TiCu5Au4 (C2/m) by EAM (force field) -> volume 14 Å³/atom
ZrTiW4 (F-43m) by LAK -> volume 18 Å³/atom
TaTiW₂ (Imm2) by optPBE-vdW -> volume 17 Å³/atom
NiZr₂ (Pnma) by r2SCAN meta-GGA -> volume 19 Å³/atom; vs experimental value: NiZr2 (I4/mcm): volume 18.47 Å³/atom (diffraction)
AgAu₄Ni (P4/mmm) by DFT-LDA -> volume 16 Å³/atom
CePtSi (P6₃/mmc) by r2SCAN meta-GGA -> volume 21 Å³/atom
InMg (C2/m) by MS0 -> volume 23 Å³/atom; vs experimental value: InMg (P4/mmm): volume 23.03 Å³/atom (diffraction)
Ag₂BaSe₂SiTe₂ (C2) by r2SCAN+rVV10 -> volume 28 Å³/atom
Hf₂PS₂ (R-3m) by DFT-LDA -> volume 19 Å³/atom
ordered In₀.₂Al₀.₈Sb₀.₂As₀.₈ (Imm2) by DFT (PBEsol) -> volume 25 Å³/atom
potassium oxide (Pnma) by PET-MAD-S 1.6 (machine-learned potential) -> volume 20 Å³/atom; vs experimental value: K2O (Fm-3m): volume 22.22 Å³/atom (diffraction)
K₂LiMnP₂ (Ibam) by r2SCAN meta-GGA -> volume 23 Å³/atom